Calculated properties

DFT-PBEsol run on Cd3SSe2 [P3m1] finished: volume per atom = 27.0 A^3/atom
SevenNet-0 (machine-learned potential) run on Ba2ScAsS3O3 [Fmm2] finished: volume per atom = 19.7 A^3/atom
SOGGA11 run on HfNbTi2C4 [Pmm2] finished: volume per atom = 11.2 A^3/atom
r2SCAN+rVV10 run on Sr3Sn2N2 [P21/m] finished: volume per atom = 24.7 A^3/atom
DFT (r2SCAN) run on Ni3SnBi2 [P63/mmc] finished: volume per atom = 20.4 A^3/atom
DFT-PBEsol run on Mg4PdHg2 [R-3m] finished: volume per atom = 20.0 A^3/atom
DFT (r2SCAN) run on La3Ni [Cmcm] finished: volume per atom = 30.9 A^3/atom
revPBE+D3 run on A15 Ti3Au finished: volume per atom = 15.6 A^3/atom [experiment: volume = 16.54 Å³/atom (diffraction)]